First-principles data

ScCsTeS [Pnma]; r²SCAN; density 4.43 g/cm³; energy above competing phases 58 meV/atom; cohesive energy 4.18 eV/atom
RuTe2 [Pnnm], on the lattice of FeTe2; GGA-PBEsol; mean distance to the nearest neighbour 2.533 Å; mean distance from the Ru site to its 6 nearest neighbours 2.550 Å
CSi3 [P3m1]; GGA-PBEsol; density of states within about 0.2 eV of the Fermi level 0.243 states/eV per atom; mean Fermi velocity 5.575 10⁵ m/s; shear modulus (Hill average) 54.61 GPa; Young's modulus (Hill average) 140.3 GPa; elastic constant C11 139.9 GPa; elastic constant C12 57.45 GPa
Mg3CuO4 [Cmmm]; r²SCAN; density 4.41 g/cm³; energy above competing phases 52 meV/atom; cohesive energy 4.92 eV/atom
TiFeO4 [I41md]; r2SCAN+U; density 4.51 g/cm³; energy above competing phases 101 meV/atom
Pa5Sb4 [P63/mcm]; r2SCAN+rVV10 (remark: the magnetic order is undecided); largest atomic moment 0.31 μB; magnetisation 0.00 T; size of the spin polarisation at Fermi level 0.0 %; lead of parallel spins over the best other order 0.0 meV per magnetic atom
CsCl-type MgRh [Pm-3m]; r²SCAN (remark: doubtful); density of states within about 0.2 eV of the Fermi level 0.500 states/eV per atom; mean Fermi velocity 7.142 10⁵ m/s
CoRuSi2 [P4/mmm]; PET-OMat-S (machine-learned potential); formation energy -0.50 eV per atom
ordered Cs0.8K0.2F [R-3m]; PBEsol, quasi-harmonic to first order; mean linear thermal expansion at 300 K by PBEsol 41.7 10⁻⁶/K; mean Grüneisen parameter at 300 K by PBEsol 1.94
Sn5GaMn6Sc [P-6m2]; r²SCAN; volume 18.2 Å³ per atom
Be2CaP2 [P-3m1]; GGA-PBE (remark: doubtful); electron effective mass 0.43 electron masses
niobium monoxide (NbO) [Pm-3m], under 6 GPa pressure; rev-vdW-DF2; volume 12.2 Å³ per atom; vs experiment: NbO (Pm-3m) at ambient pressure: volume 12.44 Å³/atom (diffraction)
cubic barium stannate [Pm-3m]; GGA-PBE; shear modulus (Hill average) 90.22 GPa; Young's modulus (Hill average) 222.1 GPa; elastic constant C11 258.5 GPa; elastic constant C12 77.34 GPa; elastic constant C44 89.99 GPa; vs experiment: shear modulus 99.9 GPa (ceramic, 298 K, 95% dense), Young's modulus 244 GPa (ceramic, 298 K, 95% dense)
Pt2HgI6 [P-1]; HSE; calculated least direct gap 1.63 eV
Li6Ca3(BO3)4 [P312]; r²SCAN; density 2.57 g/cm³; energy above competing phases 106 meV/atom; cohesive energy 5.63 eV/atom
Mg2SiO4 [Fd-3m], +1.6% uniaxial strain along [001]; GGA-PBEsol; energy relative to the unstrained cell 1.846 meV/atom; uniaxial stress, positive in tension 4.131 GPa
cadmium thiogallate (CdGa2S4); HSE06@PBE; calculated band gap 3.27 eV; vs experiment: band gap 3.44 eV
SiTiN2 [P4/nmm]; PET-MAD-S 1.6 (machine-learned potential); volume 8.8 Å³ per atom
silver metavanadate (AgVO3) [R-3]; r²SCAN; density 5.79 g/cm³; energy above competing phases 24 meV/atom; cohesive energy 5.04 eV/atom; vs experiment: AgVO3 (orthorhombic): density 5.2 g/cm³
ilmenite sodium antimonate; GGA-PBEsol; formation energy -1.67 eV per atom
Sn4SrCs2 [P63mc]; GGA-PBE; density 4.82 g/cm³; energy above competing phases 52 meV/atom; cohesive energy 2.60 eV/atom
CsPSe2 [C2/m]; HSE; magnetic moment 0.00 μB per atom
Mn2RhS4 [Imma]; r2SCAN+rVV10; density 4.47 g/cm³; energy above competing phases 25 meV/atom; cohesive energy 4.44 eV/atom; states at Fermi level 0.20 per eV per atom
B20 cobalt monosilicide [P213]; GGA-PBE (remark: without LO-TO splitting); highest zone-center phonon 423 cm⁻¹; vs experiment: highest zone-centre phonon 423.4 cm⁻¹ (B20 cubic, single crystal, 40 K, inelastic neutron scattering)